Simulation summary

## BeCdGe2As4 (I-4), Sb substituting for Ge (site 1 of 2), 1 in 10
HSE06 hybrid DFT results
theoretical width of the largest electronic gap close to E_F: 0.639 eV
theoretical energy gap between occupied and unoccupied states: 0.000 eV

## BaVSnF6 (P1), neutral Ba interstitial, 27-atom cell
HSE06 hybrid DFT results
theoretical width of the largest electronic gap close to E_F: 1.424 eV
theoretical energy gap between occupied and unoccupied states: 0.101 eV
net spin magnetisation per cell: 7 μ_B
maximum spin magnetic moment on a single atom: 2.265 μ_B

## Cl1 Hg2 O1 (P-1, triclinic), substitutional In impurity at the Hg site (In_Hg) (2-fold site), 1 in 16
HSE06 hybrid DFT results
theoretical width of the largest electronic gap close to E_F: 2.400 eV
theoretical energy gap between occupied and unoccupied states: 0.000 eV

## Sr3Lu4O9 (R3), Ti substituting for Lu (site 3 of 4), 1 in 8
HSE06 hybrid DFT results
theoretical width of the largest electronic gap close to E_F: 2.792 eV
theoretical energy gap between occupied and unoccupied states: 2.221 eV
net spin magnetisation per cell: 1 μ_B
maximum spin magnetic moment on a single atom: 0.756 μ_B

## InAl2B3N6 (Cm), neutral B interstitial, 36-atom cell
HSE06 hybrid DFT results
theoretical width of the largest electronic gap close to E_F: 1.124 eV
theoretical energy gap between occupied and unoccupied states: 0.291 eV
net spin magnetisation per cell: 1 μ_B
maximum spin magnetic moment on a single atom: 0.165 μ_B

## AgInSe2 (R-3m), As substituting for In, 1 in 7
HISS results
theoretical width of the largest electronic gap close to E_F: 1.215 eV
theoretical energy gap between occupied and unoccupied states: 1.215 eV
experiment: undoped AgInSe2 (chalcopyrite, I-42d): band gap = 1.24 eV (300 K)

## Cu2 Mg1 S4 Si1 (Pmn21, orthorhombic)
DD-RSH-CAM results
theoretical width of the largest electronic gap close to E_F: 3.795 eV
theoretical energy gap between occupied and unoccupied states: 3.795 eV
experiment: band gap = 3.2 eV (orthorhombic)

## Ba3Sb2O (Pbam)
HSE06 hybrid DFT results
theoretical width of the largest electronic gap close to E_F: 0.885 eV
theoretical energy gap between occupied and unoccupied states: 0.885 eV

## BaCuAs (I41md), S substituting for As, 1 in 10
r2SCAN meta-GGA results
theoretical width of the largest electronic gap close to E_F: 0.333 eV
theoretical energy gap between occupied and unoccupied states: 0.000 eV

## Br1 F4 Li1 (I-4, tetragonal)
HSEsol results
theoretical width of the largest electronic gap close to E_F: 5.338 eV
theoretical energy gap between occupied and unoccupied states: 5.338 eV

## F2 H1 Li1 (R-3m, rhombohedral), neutral F vacancy (V_F), 32-atom cell
r2SCAN meta-GGA results
theoretical width of the largest electronic gap close to E_F: 3.263 eV
theoretical energy gap between occupied and unoccupied states: 3.263 eV

## delafossite ScCuO2 (R-3m), Hf substituting for Sc, 1 in 13
HSE06 hybrid DFT results
theoretical width of the largest electronic gap close to E_F: 3.557 eV
theoretical energy gap between occupied and unoccupied states: 0.000 eV
experiment: undoped ScCuO2 (3-layer polytype, R-3m): optical gap = 3.88 eV (powder, UV-vis absorption spectra)

## Mg1 S4 Sn1 Tl2 (I-42m, tetragonal)
HSE12s+SOC results
theoretical width of the largest electronic gap close to E_F: 1.181 eV
theoretical energy gap between occupied and unoccupied states: 1.181 eV

## Cs3Bi2Br9 perovskite
HSE06 hybrid DFT results
theoretical width of the largest electronic gap close to E_F: 3.245 eV
theoretical energy gap between occupied and unoccupied states: 3.245 eV
experiment: optical gap = 2.84 eV (spectroscopic ellipsometry)

## zinc-blende CdTe (F-43m), Pb substituting for Cd, 1 in 16
CAM-B3LYP results
theoretical width of the largest electronic gap close to E_F: 3.710 eV
theoretical energy gap between occupied and unoccupied states: 3.710 eV
experiment: undoped CdTe (F-43m): band gap = 1.5 eV (bulk)

## stannite Cu2CdSnS4 (I-42m)
SCAN results
theoretical width of the largest electronic gap close to E_F: 0.499 eV
theoretical energy gap between occupied and unoccupied states: 0.224 eV
experiment: band gap = 1.38 eV

## At3 In1 (C2/m, monoclinic), substitutional Hg impurity at the In site (Hg_In), 1 in 8
r²SCAN+D3(BJ) results
theoretical width of the largest electronic gap close to E_F: 1.114 eV
theoretical energy gap between occupied and unoccupied states: 0.000 eV

## HP-Bi2O3 (P31c)
DD-RSH-CAM results
theoretical width of the largest electronic gap close to E_F: 3.077 eV
theoretical energy gap between occupied and unoccupied states: 3.077 eV
experiment: Bi2O3 (phase not stated): band gap = 2.8 eV (n-type)

## Cr2 H4 K2 Mg1 O10 (P-1, triclinic), substitutional vanadium impurity at the Cr site, 1 in 6
HSE06 hybrid DFT results
theoretical width of the largest electronic gap close to E_F: 2.330 eV
theoretical energy gap between occupied and unoccupied states: 2.139 eV
net spin magnetisation per cell: 1 μ_B
maximum spin magnetic moment on a single atom: 0.719 μ_B

## As3 In7 P4 (R3m, rhombohedral), substitutional Ga impurity at the In site (Ga_In) (site 1 of 7), 1 in 21
HSE06 hybrid DFT results
theoretical width of the largest electronic gap close to E_F: 0.881 eV
theoretical energy gap between occupied and unoccupied states: 0.881 eV

## Cd5 Cu1 S1 Te6 Zn1 (P1, triclinic), far pair
HSE06 hybrid DFT results
theoretical width of the largest electronic gap close to E_F: 1.273 eV
theoretical energy gap between occupied and unoccupied states: 0.000 eV